Fe2Al2Ge in I4/mmm, tetragonal | r2SCAN | volume per atom 12.5 A^3/atom
Ti23.6Bi11.6O64.7 glass | r2SCAN+rVV10 (remark: a learned potential made the glass) | optical relative permittivity ε_opt 5.59 | static dielectric constant (electronic + ionic) 34.8
MgHgS2 in P-4m2, tetragonal | GW (G₀W₀@r2SCAN) | calculated smallest direct band-gap energy Eg,dir 2.41 eV | quasiparticle renormalization factor Z at the VBM 0.76 | QP renormalization factor Z_CBM 0.80 | calculated SOC-corrected band gap 2.40 eV | calculated min. direct gap (incl. SOC) 2.40 eV
DyCu4In in F-43m, cubic | r2SCAN | principal component of the electric field gradient at the dysprosium site 0.00 ×10²¹ V/m² | principal component of the electric field gradient at the copper site -5.54 ×10²¹ V/m² | asymmetry parameter of the electric field gradient at Cu 0.00 | Cu quadrupolar coupling magnitude 29.5 MHz | Cu NQR frequency ν_NQR (highest line) 14.7 MHz | principal component of the electric field gradient at the indium site 0.00 ×10²¹ V/m²
titanium monosulfide (TiS) in P-6m2, hexagonal, (10-11) surface | r2SCAN | γ_surf 1.57 J/m2
Mn2Pd4Cu3 in C2/m, monoclinic | r2SCAN | average QTAIM charge of Mn 0.89 e | average QTAIM charge of Pd -0.49 e | average QTAIM charge of Cu 0.06 e
Sc3AuZn3Si2 in P-62m, hexagonal | r2SCAN+SOC | N(E) within ~0.2 eV of EF 0.224 states/eV per atom
ε-vanadyl phosphate in Cc, monoclinic, germanium-for-phosphorus substitution (Ge_P), 1 in every 4 substituted | r2SCAN | calculated maximum bandgap in the neighbourhood of the Fermi energy 1.892 eV | calculated E_gap (HOMO-LUMO) 0.118 eV
Ce2Re3Si5 in P4/mnc, tetragonal | r2SCAN | calculated Eg 0.00 eV; vs lab value: band gap = 0 eV (a metal, no gap)
Mg2Pt9Bi in P4/mmm, tetragonal | r2SCAN | n(Pt 5d) per atom summed over filled states 9.1 | platinum 5d band centre (filled states only, Fermi level at zero) -3.27 eV | n(Bi 6s) per atom summed over filled states 1.8 | bismuth 6s band centre (filled states only, Fermi level at zero) -11.22 eV | n(Bi 6p) per atom summed over filled states 2.9 | bismuth 6p band centre (filled states only, Fermi level at zero) -5.41 eV
SrRh2Zn in R-3m, rhombohedral | r2SCAN+D3(BJ)-ATM | formation energy per atom -0.32 eV/atom
VB4O7 in Cmcm | r2SCAN+U | ratio of bulk modulus to shear modulus 1.67 | compressional wave velocity 10.4 km s⁻¹ | transverse sound velocity 5.97 km s⁻¹ | average elastic wave velocity vm 6.63 km s⁻¹ | T_Debye 998 K | κph,min 3.2 W m-1 K-1
Na6Fe2O5 in Cm | PBEsol | formation energy per atom -1.27 eV/atom
Bi2WO4(TeO3)2 in C2/c, at 300 K | r2SCAN+rVV10 | phonon thermal conductivity (κph) 2.0 W m-1 K-1 | phonon thermal conductivity of the isotopically pure crystal 2.0 W m-1 K-1 | polycrystalline lattice thermal conductivity (100 nm grain size) 1.6 W m-1 K-1 | lattice heat diffusivity 0.87 mm²/s | volumetric heat capacity at constant volume 2.30 MJ/(m³ K) | mode-heat-capacity-weighted average anharmonic linewidth as a percentage of frequency 2.5
Zr8Pt2AgAu in I4/mmm, tetragonal, (100) plane strained biaxially by -2.4%, remaining dimensions unchanged | EAM (force field) (remark: without LO-TO splitting) | ω_max(Γ) 207 cm⁻¹
V5Fe in Cmmm | r2SCAN | free-carrier plasma energy without interband screening 5.23 eV | smallest principal value of unscreened ħω_p 4.27 eV | first (lowest) plasmon energy 10.46 eV | −ε1/ε2 at 633 nm 0.19 | αs (opaque sample) 35 % | daylight transmission at 10 nm thickness 14 %
Y3GaSi in Cmmm, orthorhombic | r2SCAN | mean Bader basin volume V_Bader of Y 20.2 Å³ | mean Bader basin volume V_Bader of Ga 31.7 Å³ | mean Bader basin volume V_Bader of Si 30.8 Å³
Hf4Sb3 in I-43d | r2SCAN | B0 115 GPa
Na3Pb2NpSe6 in C2/m, monoclinic | r2SCAN+rVV10 | saturation magnetisation μ_0M_s 0.089 T | spin polarization of the density of states at the Fermi level -15 %
ScCu2Si2 in I4/mmm, tetragonal | r2SCAN | mean imaginary dielectric constant ε₂ due to interband transitions at wavelengths of 800 to 2500 nm 26
C14H24N2O16S2 in P-1, triclinic | r2SCAN+rVV10 | n(N 2p) per atom summed over filled states 3.8 | centre of gravity of the occupied N 2p states with respect to the top of the valence band -8.23 eV | n(S 3p) per atom summed over filled states 1.5 | centre of gravity of the occupied S 3p states with respect to the top of the valence band -7.00 eV
Na4SrSi3O9 in R32, rhombohedral | r2SCAN | formation energy per atom -2.73 eV/atom
AgCrP2S6 in P2/c | r2SCAN+rVV10 and PBEsol+U | ωLO,max 658 cm⁻¹
GeTiO3 in P4mm, tetragonal, pressurized to 4 GPa | HSEsol | effective mass of electrons 0.37 m₀